{"compound": "AgIn3As2S2", "space_group": "P-4m2, tetragonal", "method": "r²SCAN+rVV10, from the elastic constants", "polycrystalline longitudinal sound velocity [km s⁻¹]": 4.05, "S-wave velocity V_S of the polycrystalline aggregate [km s⁻¹]": 1.92, "elastic Debye temperature [K]": 214}
{"compound": "chalcopyrite CuGaTe2", "space_group": "I-42d", "method": "r²SCAN+rVV10, from the elastic constants", "polycrystalline longitudinal sound velocity [km s⁻¹]": 3.99, "S-wave velocity V_S of the polycrystalline aggregate [km s⁻¹]": 2.17, "elastic Debye temperature [K]": 238, "experiment": "longitudinal speed of sound = 3.98 km/s (roughly, by ultrasonic pulses), transverse speed of sound = 2.072 km/s, Debye temperature = 229 K (from elastic constants, from speeds of sound)"}